fluorite-type PtGa2 (space group Fm-3m)
functional: DFT-PBEsol
DOS near EF (about ±0.2 eV): 0.378 states/eV per atom
average Fermi velocity: 10.62 10⁵ m/s
modulus of rigidity (Hill average): 22.80 GPa
polycrystalline Young's modulus (Hill): 64.62 GPa
C11: 150.9 GPa
C12: 119.3 GPa

ZrNbN (space group P3m1), on the lattice of ZrWN
functional: DFT (r2SCAN)
DOS near EF (about ±0.2 eV): 0.259 states/eV per atom
average Fermi velocity: 4.227 10⁵ m/s
directionally averaged bare plasma frequency: 3.288 eV
in-plane Drude plasma frequency: 3.088 eV
bare c-axis plasma frequency ωp,c: 3.655 eV
ρ0λ averaged over transport directions: 24.02 10⁻¹⁶ Ω m²

TaRuRhCu (space group P4mm)
functional: SCAN
DOS near EF (about ±0.2 eV): 0.428 states/eV per atom
average Fermi velocity: 3.986 10⁵ m/s

LaIrSi3 (space group I4mm)
functional: revPBE
DOS near EF (about ±0.2 eV): 0.320 states/eV per atom

B1 hafnium carbide, +1.5% shear strain between [001] and [110]
functional: DFT-PBEsol
DOS near EF (about ±0.2 eV): 0.145 states/eV per atom
directionally averaged bare plasma frequency: 3.605 eV
ρ0λ averaged over transport directions: 26.34 10⁻¹⁶ Ω m²
E_strain: 1.501 meV per atom
shear stress: 2.621 GPa

γ-titanium aluminide, +1.5% biaxial strain in the (001) plane
functional: DFT (r2SCAN)
DOS near EF (about ±0.2 eV): 0.814 states/eV per atom
average Fermi velocity: 4.038 10⁵ m/s
directionally averaged bare plasma frequency: 4.952 eV
in-plane Drude plasma frequency: 5.139 eV
bare c-axis plasma frequency ωp,c: 4.556 eV
ρ0λ averaged over transport directions: 9.099 10⁻¹⁶ Ω m²

Li3Au (space group Fm-3m), +3% uniaxial strain along [001]
functional: DFT (r2SCAN)
DOS near EF (about ±0.2 eV): 0.301 states/eV per atom
average Fermi velocity: 7.886 10⁵ m/s
directionally averaged bare plasma frequency: 6.091 eV
in-plane Drude plasma frequency: 6.073 eV
bare c-axis plasma frequency ωp,c: 6.126 eV
E_strain: 0.438 meV per atom

molybdenum (space group Im-3m)
functional: DFT (r2SCAN)
DOS near EF (about ±0.2 eV): 0.564 states/eV per atom
average Fermi velocity: 8.256 10⁵ m/s

InAuPdCu (space group P3m1), on the lattice of InAuPdSn
functional: DFT-PBE
DOS near EF (about ±0.2 eV): 0.358 states/eV per atom
average Fermi velocity: 7.396 10⁵ m/s

titanium diselenide, sheet, two layers, parallel, Se over Ti
functional: rev-vdW-DF2
DOS near EF (about ±0.2 eV): 0.313 states/eV per atom

rock-salt TiN (space group Fm-3m), at 2.5 GPa
functional: DFT-PBE
DOS near EF (about ±0.2 eV): 0.423 states/eV per atom
average Fermi velocity: 7.033 10⁵ m/s

titanium (space group Im-3m)
functional: DFT-PBEsol
DOS near EF (about ±0.2 eV): 2.156 states/eV per atom
average Fermi velocity: 3.088 10⁵ m/s
directionally averaged bare plasma frequency: 6.164 eV
ρ0λ averaged over transport directions: 4.589 10⁻¹⁶ Ω m²
ΔE vs. HCP: 102.5 meV per atom
measured: Ti (P63/mmc): plasma energy = 2.52 eV (Drude fit by eye to infrared optical constants)

ordered Ta0.5Nb0.5P (space group P4/mmm)
functional: r2SCAN+SOC
DOS near EF (about ±0.2 eV): 0.676 states/eV per atom

Ni2Ga3 (space group P-3m1)
functional: DFT (LDA)
DOS near EF (about ±0.2 eV): 0.270 states/eV per atom

zirconium monosulfide (space group P4/nmm)
functional: DFT-PBE
DOS near EF (about ±0.2 eV): 0.633 states/eV per atom
average Fermi velocity: 5.163 10⁵ m/s

D022 TaGa3
functional: DFT (r2SCAN)
DOS near EF (about ±0.2 eV): 0.158 states/eV per atom